Computed values

1. orthorhombic B$_{2}$PN (space group Pmc2$_{1}$): DFT (PBEsol) atomic volume 8.6 A^3/atom
2. orthorhombic KFeO$_{2}$ (space group Pna2$_{1}$): r2SCAN+U atomic volume 16.1 A^3/atom [lab value: KFeO2 (Pbca): volume 15.55 Å³/atom (diffraction)]
3. monoclinic CuNb$_{3}$O$_{8}$ (space group P2$_{1}$/c): r2SCAN+rVV10 ρ 5.70 g/cm3, ΔE vs. competing phases 16 meV per atom, cohesive energy per atom 6.55 eV atom⁻¹
4. MgCrF6 (space group R-3): DFT (PBE) site magnetic moment (max.) 1.60 Bohr magnetons, J$_{s}$ 0.22 T, abs(P(E$_{F}$)) 100 %, energy gain of the FM state over the most stable alternative spin configuration 4 meV per magnetic atom
5. rhombohedral Lu$_{2}$Co$_{11}$Zn$_{6}$ (space group R$\bar{3}$m), double counting: fixed, kelvin: 600: PBEsol+DMFT at 600 K with a fixed double counting, paramagnetic paramagnetic DMFT band gap 0.0 eV, DMFT mass enhancement 2.0, DMFT-calculated electronic heat capacity coefficient per f.u. 206.6 mJ/(mol K²), largest long-lived local moment of the paramagnet along a single axis from dynamical mean-field theory 0.7 Bohr magnetons, largest instantaneous local magnetic moment along one axis from DMFT 1.54 Bohr magnetons
6. rhombohedral LiCoPdF$_{6}$ (space group R3): DFT (PBE) atomic volume 12.6 A^3/atom
7. hexagonal RbLiWO$_{4}$ (space group P6$_{3}$): DFT (r2SCAN) (remark: without LO-TO splitting) highest Γ-point phonon frequency 963 1/cm
8. LaSn2 (space group Cmmm): anisotropic Eliashberg theory in PBEsol superconducting transition temperature from anisotropic Eliashberg theory 0.8 K